Calculated properties

* orthorhombic CrFeMgO₄ in Imma: r2SCAN+U highest phonon frequency 686 cm-1, highest longitudinal phonon frequency at gamma 674 cm-1, mean phonon frequency 395 cm-1, Debye temperature of the mean phonon frequency 757 K, widest phonon gap 15 cm-1, zero point energy 73.4 meV/atom
* trigonal MoK₂F₆ in P3̄m1: r2SCAN+U (remark: the magnetic order is undecided) magnetic moment 0.22 μB per atom
* triclinic BeSe₈ in P1, close dopant pair: HSE06+D3(BJ) calculated widest gap near the Fermi level 0.407 eV, calculated gap between filled and empty levels 0.212 eV
* LaZrTe3 in C2/m: r2SCAN+rVV10 sizes of spin moments (with spin-orbit coupling, Zr) 0.48 μB
* film of Mo₃Mn on amorphous Al₂O₃: r2SCAN (remark: a learned potential made the glass; this method failed a lab check: effective work function on HfO₂) effective work function 3.87 eV
* Fe2P-type Pd₂Ge: r2SCAN thermal expansion at 300 K (a) 17.2 ppm/K, thermal expansion at 300 K (b) 17.2 ppm/K, thermal expansion at 300 K (c) 8.6 ppm/K
* BaMg2Zn2 in C2/m: BEEF-vdW density of states within about 0.2 eV of the Fermi level 0.733 states/eV per atom
* tetragonal K₂Na₂SSe in P4mm: LDA calculated smallest direct gap 1.457 eV
* monoclinic AlTe₂ in C2/m: HSE06 calculated layer band gap 1.34 eV
* cubic Cd₃MgS₄ in P4̄3m, indium replacing cadmium, under the most favorable growth conditions for the defect: r2SCAN+rVV10 with HSE06 band edges formation energy with Fermi level at valence band top (charge +1) -1.83 eV, formation energy with Fermi level at valence band top (charge 0) 0.82 eV, formation energy with Fermi level at valence band top (charge -1) 4.18 eV
* trigonal Zn₂Rh₃Np in P3̄m1: r2SCAN electrons per atom (filled shells, Np 6d) 3.0, band centre from the Fermi level (filled shells, Np 6d) -3.57 eV, electrons per atom (filled shells, Np 5f) 4.1, band centre from the Fermi level (filled shells, Np 5f) -1.13 eV, electrons per atom (filled shells, Rh 4d) 8.5, band centre from the Fermi level (filled shells, Rh 4d) -2.66 eV
* Li2FeInO4 in I-4m2: derived from displacements and Berry phases for the dielectric response (r2SCAN+U) lowest polar vibration 126 cm⁻¹
* CrRh4 in I4/mmm: r2SCAN interband ε2 (0.5 eV) 212, interband ε2 (0.75 eV) 124, interband ε2 (1 eV) 87, interband ε2 (1.25 eV) 69, interband ε2 (1.5 eV) 54, interband ε2 (2 eV) 32
* Cu4Si in I4/m, (110) surface, ending in half a plane of Si over Cu: r2SCAN outer atoms move out from slab middle (Si) -0.30 Å
* orthorhombic ZnSrBaS₃ in Pnma: r2SCAN+rVV10 electron density of states mass 0.52 m_e, effective density of conduction states at 300 K 9.5e+18 per cm³, distance to the next conduction band 0.08 eV, hole mass 1.5 m_e, hole density of states mass 2.1 m_e, effective density of valence states at 300 K 7.9e+19 per cm³
* monoclinic MoV₂F₈ in C2/m: r2SCAN+U shear modulus 31.7 GPa, Young's modulus 84.1 GPa, Poisson ratio 0.33, density 4.13 g/cm³, hydrostatic bulk modulus 78.5 GPa, universal anisotropy index 2.4
* Y3NiPt2Pb3 in P-62m: r2SCAN resistivity times mean free path along worst axis 44.0 ×10⁻¹⁶ Ω m²
* trigonal Hf₂SeS₃ in P3̄m1, at a temperature of 300 K: r2SCAN+rVV10 frequency below which heat is carried (50%) 33 cm-1, frequency below which heat is carried (90%) 102 cm-1
* Y8Co in P-62m: r2SCAN + spin-orbit coupling orbital moments (spins along a, Co) 0.057 μB
* trigonal In₂Zn₂YLa in P3̄m1: r2SCAN (remark: metallic, and in good metals electrons carry most of the heat) bulk over shear modulus 1.42, longitudinal sound speed 4.33 km/s, transverse sound speed 2.61 km/s, mean sound speed 2.89 km/s, Debye temperature 297 K, minimum lattice thermal conductivity 0.63 W/(m K)
* orthorhombic tantalum ditelluride in Fmm2: r2SCAN+D3(BJ)-ATM calculated band gap 0.00 eV; vs measured: TaTe2 (C2/m): band gap = 0 eV (metallic, no gap)
* GdTe in Fm-3m: r2SCAN+rVV10 highest phonon frequency 155 cm-1, mean phonon frequency 101 cm-1, Debye temperature of the mean phonon frequency 194 K, widest phonon gap 30 cm-1, zero point energy 18.8 meV/atom, isochoric specific heat at 298 K 0.171 J/(g K)
* monoclinic CuMnC₂O₆ in C2/m: r2SCAN+U bulk modulus 69 GPa
* orthorhombic AlGaN₂(100) [wurtzite (11-20)] grown on corundum-type Cr₂O₃(011̄2): r2SCAN+rVV10 with HSE06 band edges valence offset (film less substrate) 0.364 eV, conduction offset (film less substrate) 0.208 eV
* Y4Se3S in Cmmm: linear response in r2SCAN electron-phonon coupling λ 0.50
* rhombohedral thallium(I) sulfide in R3: r2SCAN + spin-orbit coupling valence spin splitting 0.00 meV, conduction spin splitting 30 meV
* trigonal VNpCsBr₆ in P312: r2SCAN+U other spins edge below the valence band top 1.70 eV, other spins edge above the conduction band bottom 0.80 eV
* tetragonal Pt₂Ca₅Ge in I4/mcm: r2SCAN states at Fermi level with spin-orbit coupling 0.54 per eV per atom
* monoclinic Ac₂TlNaTe₄ in P2/m: r2SCAN+rVV10 rms displacement along one axis at 298 K (Na) 0.199 Å, rms displacement along one axis at 298 K (Tl) 0.144 Å, rms displacement along one axis at 298 K (Ac) 0.112 Å, rms displacement along one axis at 298 K (Te) 0.118 Å
* rhombohedral CdMgSe₂ in R3m, dysprosium replacing cadmium: HSE06 (remark: 4f levels left out) transition level above valence band (+1/0) 2.27 eV, transition level below conduction band (+1/0) 0.04 eV
* hexagonal BaAgP(0001) grown on tetragonal Sm₂O₂Te(101), coincidence cell 3: r2SCAN+rVV10 with HSE06 band edges (remark: 4f levels left out) valence offset (film less substrate) 1.20 eV, conduction offset (film less substrate) -0.0929 eV
* monoclinic Sr₃As₁₄ in P2₁/c: r2SCAN+rVV10 calculated least direct gap 1.39 eV